Mg48Si34O85(OH)62 in Pm / r2SCAN0 / ΔEf: -2.51 eV/atom [experimental value: formation enthalpy -71425 kJ/mol (antigorite, 298.15 K)]
Nb₂RhPd in P4/mmm, tetragonal / r²SCAN / elastic constant C11: 373 GPa / elastic constant C12: 121 GPa / elastic constant C13: 154 GPa / elastic constant C33: 361 GPa / elastic constant C44: 112 GPa / elastic constant C66: 21.4 GPa
Mg₂Hg₂RuO₆ in C2/m, monoclinic / r²SCAN / cell volume per atom: 13.6 A^3/atom
HfO2 in Pca21, Al on Hf's site next to Mg on Hf's site / r²SCAN (remark: the host may rearrange around Al_Hf–Mg_Hf(-1); the host may rearrange around Mg_Hf(0)) / Eb for Al_{Hf}[1-] + Mg_{Hf}[0] → (Al_{Hf}-Mg_{Hf})[1-] (positive means attraction): 1.17 eV
RbBr(100) [Fm3̄m] on top of SrO(100) [Fm3̄m] / r2SCAN+rVV10 with HSE06 band edges / valence band lineup (RbBr measured from SrO): -1.84 eV / conduction band lineup (RbBr measured from SrO): -1.26 eV
TaNi₄Cu in F4̄3m, cubic / r²SCAN / ΔEf: -0.19 eV/atom
Pt₄CoCuAl₆ in I4/mmm, tetragonal, +1% isotropic strain within the (001) plane / r²SCAN / cell volume per atom: 13.7 A^3/atom
Ni2RhAl in P4/mmm / HSE06 (remark: doubtful: it relaxed to a cell whose proportions differ from the given one's by over 8%) / minimum optical phonon frequency ω_min at the Γ point (imaginary modes negative): 154.2 cm-1
Hg₃In₆P₇Se₂ in Imm2, orthorhombic / r2SCAN+rVV10 / K0: 64 GPa
YGeS in P4/nmm / r2SCAN+rVV10 / cell volume per atom: 20.7 A^3/atom
MoSTe/BiOI bilayer / r2SCAN+rVV10 with HSE06 band edges (remark: unreliable, as it has next to no gap) / conduction band lineup (MoSTe measured from BiOI): 1.29 eV
ZnP in P1̄, triclinic / PBEsol / ΔEf: -0.13 eV/atom
Y4PdO7 in P-1 / r²SCAN / electron DOS effective mass: 2.2 m0 / conduction band effective density of states Nc at 300 K: 8.2e+19 cm⁻³ / energy distance from the lowest conduction band to the next: 1.59 eV / effective mass (holes): 2.6 m0 / hole DOS effective mass: 7.4 m0 / effective density of states in the valence band at 300 K: 5.1e+20 cm⁻³
Pt₃Se₄ in R3̄m, rhombohedral / rev-vdW-DF2 / crystal density: 10.63 g/cm³ / decomposition energy ΔEd (compound minus competing phases): 11 meV atom⁻¹ / total density of states (TDOS) at EF: 0.34 per eV per atom
C₂₀H₈N₂S₄ in P2₁, monoclinic, under 1.5 GPa / PET-OMAD-S+D3(BJ) (machine-learned potential) / cell volume per atom: 10.4 A^3/atom [experimental value: C20H8N2S4 (P21) at ambient pressure: volume 12.16 Å³/atom (298 K, diffraction)]
LiAgPb₂S₃ in Cm, monoclinic / HSE06 / cell volume per atom: 24.4 A^3/atom